Computed values

Cu2 Dy1 Pb1 in Fm-3m was studied in MACE-MPA-0 (machine-learned potential), where its average volume per atom equals 19.5 Å³ per atom.

Cu1 H4 O12 S2 Tb2 in P21/c was studied in r2SCAN, where its C44 equals 41.3 GPa, its C55 equals 30.1 GPa, its C66 equals 33.0 GPa, its C15 equals 10.0 GPa, its C25 equals 2.9 GPa and its C35 equals -1.0 GPa.

Within HSE06, B2 Cs1 O6 Ta1 in Pmn21 is found to have an average volume per atom of 14.7 Å³ per atom. Experimentally, it has a volume of 14.41 Å³/atom (diffraction).

Within r2SCAN, La6 Mg1 S14 Sn2 in P3 is found to have a conduction-band effective mass of 2.20 m₀.